Simulation summary

When orthorhombic Ho$_{2}$PoS$_{2}$ (space group #71) is calculated with HSE06+D3, the formation energy is -2.0 eV per atom.
We ran r²SCAN on orthorhombic Sc$_{6}$Cu$_{5}$Ge (space group #71) (remark: metallic, and in good metals electrons carry most of the heat) and found that its B/G ratio is 2.25, its longitudinal sound velocity v$_{L}$ is 5.35 km s⁻¹, its transverse wave speed c$_{T}$ is 2.83 km s⁻¹, its average elastic wave velocity v$_{m}$ is 3.16 km s⁻¹, its characteristic Debye temperature Θ is 364 K and its minimal lattice thermal conductivity (k$_{min}$) is 0.92 W/(m K).
We ran r²SCAN+rVV10 with HSE06 band edges on hexagonal La(0001) on a rhombohedral NaHF$_{2}$(01-12) substrate (remark: this method failed a lab check: a barrier's change between two metals on one substrate) and found that its electron Schottky barrier is 1.40 eV and its hole Schottky barrier is 8.01 eV.
We ran r²SCAN+rVV10 on monoclinic AuPd2Te4 (space group C2/m) and found that its bare conduction-electron plasma energy E$_{p}$ is 4.52 eV, its lowest principal unscreened plasma frequency is 4.10 eV, its energy of the lowest-lying plasmon is 16.64 eV, its quasi-static Q$_{LSPR}$ (−ε$_{1}$/ε$_{2}$) at 633 nm is 0.86, its fraction of incident sunlight absorbed by an opaque specimen is 31 % and its luminous transmittance of a 10 nm thick film is 30 %.
When rhombohedral Y$_{8}$C$_{3}$O (space group #166) is calculated with r²SCAN+rVV10, the interband ε$_{2}$ at 0.5 eV is 26, the interband ε$_{2}$ at 0.75 eV is 10, the interband ε$_{2}$ at 1 eV is 15, the interband ε$_{2}$ at 1.25 eV is 17, the interband ε$_{2}$ at 1.5 eV is 12 and the interband ε$_{2}$ at 2 eV is 7.8.
When A15 Mo$_{3}$Ga is calculated with r²SCAN, the atomic volume is 15 Å³/atom. Experiment gives it a volume of 15.05 Å³/atom (45 K, diffraction).
When tetragonal AcCdCr$_{2}$O$_{8}$ (space group #119) is calculated with r²SCAN+U, the Curie–Weiss θ is -20 K.
We ran PET-OMAD-S (machine-learned potential) on tetragonal BaMg$_{3}$La$_{2}$ (space group #123) and found that its lowest optical-branch frequency at the BZ center (negative for an imaginary mode) is 53.53 1/cm.